First-principles data

We ran r²SCAN on trigonal intermetallic SrMgCu2Zn2 (P-3m1) and found that its resistivity from phonons at 300 K (in the basal plane) is 6.336 μΩ cm, its resistivity from phonons at 300 K (along c) is 31.28 μΩ cm, its electron-phonon coupling constant λ is 0.300 and its electrons' mean free path at 300 K is 14.01 nm.

We ran r²SCAN on V3MoRu2 (P4/mmm) and found that its resistivity from phonons at 300 K (in the basal plane) is 48.95 μΩ cm, its resistivity from phonons at 300 K (along c) is 55.05 μΩ cm, its electron-phonon coupling constant λ is 0.973 and its electrons' mean free path at 300 K is 3.605 nm.

When hexagonal scandium aluminum boride (ScAlB4) (P6/mmm) (2:2 superlattice) is calculated with r²SCAN, the resistivity from phonons at 300 K (in the basal plane) is 8.138 μΩ cm, the resistivity from phonons at 300 K (along c) is 10.06 μΩ cm, the electron-phonon coupling constant λ is 0.278 and the electrons' mean free path at 300 K is 17.77 nm.

We ran r²SCAN on Ir2NiSi6 (P-3m1) (on the lattice of Co2NiSi6) and found that its resistivity from phonons at 300 K (in the basal plane) is 12.00 μΩ cm, its resistivity from phonons at 300 K (along c) is 25.94 μΩ cm, its electron-phonon coupling constant λ is 0.466 and its electrons' mean free path at 300 K is 10.37 nm.

We ran r²SCAN on tetragonal tantalum niobium silicide (Ta2NbSi2) (P4/mbm) and found that its resistivity from phonons at 300 K (in the basal plane) is 36.22 μΩ cm, its resistivity from phonons at 300 K (along c) is 92.43 μΩ cm, its electron-phonon coupling constant λ is 0.731 and its electrons' mean free path at 300 K is 3.203 nm.

When hexagonal intermetallic MoIr3 (P63/mmc) is calculated with GGA-PBEsol, the resistivity from phonons at 300 K (in the basal plane) is 13.73 μΩ cm, the resistivity from phonons at 300 K (along c) is 13.44 μΩ cm, the electron-phonon coupling constant λ is 0.368 and the electrons' mean free path at 300 K is 7.765 nm.

We ran r²SCAN on Ti2WB2 (P4/mbm) and found that its resistivity from phonons at 300 K (in the basal plane) is 17.25 μΩ cm, its resistivity from phonons at 300 K (along c) is 7.694 μΩ cm, its electron-phonon coupling constant λ is 0.342 and its electrons' mean free path at 300 K is 8.769 nm.

When Ni0.5Rh0.5 (alloy, Fm-3m) is measured, the resistivity is 40.9 μΩ cm. We ran r²SCAN on tetragonal intermetallic RhNi (P4/mmm) and found that its resistivity from phonons at 300 K (in the basal plane) is 6.896 μΩ cm, its resistivity from phonons at 300 K (along c) is 7.460 μΩ cm, its electron-phonon coupling constant λ is 0.330 and its electrons' mean free path at 300 K is 6.751 nm.

We ran GGA-PBEsol on tetragonal intermetallic MoNi2Ga (P4/mmm) (lattice parameters set to MoNi2Al values) and found that its resistivity from phonons at 300 K (in the basal plane) is 16.61 μΩ cm, its resistivity from phonons at 300 K (along c) is 20.76 μΩ cm, its electron-phonon coupling constant λ is 0.511 and its electrons' mean free path at 300 K is 5.054 nm.

In experiments on Nb2AlC (P63/mmc), the resistivity is 29.4 μΩ cm (ceramic) and the resistivity is 39 μΩ cm (295 K). We ran GGA-PBEsol on rhombohedral niobium aluminum carbide (Nb2AlC) (R-3m) and found that its resistivity from phonons at 300 K (in the basal plane) is 27.33 μΩ cm, its resistivity from phonons at 300 K (along c) is 31.55 μΩ cm, its electron-phonon coupling constant λ is 0.532 and its electrons' mean free path at 300 K is 5.188 nm.

We ran r²SCAN on hexagonal lutetium copper germanide (LuCuGe) (P63mc) (remark: doubtful) and found that its resistivity from phonons at 300 K (in the basal plane) is 19.80 μΩ cm, its resistivity from phonons at 300 K (along c) is 63.62 μΩ cm, its electron-phonon coupling constant λ is 0.095 and its electrons' mean free path at 300 K is 25.74 nm.

We ran r²SCAN on tetragonal intermetallic Nb2TaIr (P42/mmc) and found that its resistivity from phonons at 300 K (in the basal plane) is 24.29 μΩ cm, its resistivity from phonons at 300 K (along c) is 24.81 μΩ cm, its electron-phonon coupling constant λ is 0.354 and its electrons' mean free path at 300 K is 6.880 nm.

When tetragonal intermetallic PtAgCu2 (P4mm) (lattice parameters set to NiAgCu2 values) is calculated with GGA-PBEsol (remark: doubtful), the resistivity from phonons at 300 K (in the basal plane) is 2.731 μΩ cm, the resistivity from phonons at 300 K (along c) is 3.178 μΩ cm, the electron-phonon coupling constant λ is 0.139 and the electrons' mean free path at 300 K is 31.60 nm.